## lutetium tantalate [Cmc21]
MACE-MPA-0 (machine-learned potential) results
volume per atom: 13.4 Å³/atom
expt.: LuTaO4 (P2/c): volume 11.92 Å³/atom (diffraction)

## lutetium oxyselenide [P-3m1]
MACE-MPA-0 (machine-learned potential) results
volume per atom: 16.2 Å³/atom

## Co3RuY2 [R-3m]
GGA-PBEsol results
volume per atom: 15.2 Å³/atom

## In2Ba3As2P2 [Cm], -1.5% biaxial strain in the (001) plane
SOGGA results
volume per atom: 28.2 Å³/atom

## Ir4HfY3 [P4/mmm]
r2SCAN meta-GGA results
volume per atom: 19.3 Å³/atom

## Ag3Cu5Rb2Fr6 [Fmmm]
GGA-PBEsol results
volume per atom: 37.5 Å³/atom

## Al2PtMo [P4/mmm]
GGA-PBEsol results
volume per atom: 14.4 Å³/atom

## Al3NP2 [P-4m2], +3% uniaxial strain along [001]
r2SCANh results
volume per atom: 16.6 Å³/atom

## V3SnLi2O8 [Cc]
r2SCAN+U+rVV10 results
volume per atom: 10.2 Å³/atom

## CuSc2Te2F4 [C2/m]
r2SCAN+rVV10 results
volume per atom: 20.1 Å³/atom

## CoGaAl2 [C2/m], no spin
r2SCAN meta-GGA results
volume per atom: 14.3 Å³/atom

## WMo2Si6 [C222]
PET-OMAD-S (machine-learned potential) results
volume per atom: 13.2 Å³/atom

## Ta2AgGa5 [P4/mmm]
r2SCAN meta-GGA results
volume per atom: 16.2 Å³/atom

## Ca2SrBaS8 [P2]
GGA-PBEsol results
volume per atom: 24.6 Å³/atom

## Mo3ZrN2 [Amm2]
HISS results
volume per atom: 12.8 Å³/atom

## Ga2Ir2CoCrTi2 [P-4m2]
r2SCAN meta-GGA results
volume per atom: 13.9 Å³/atom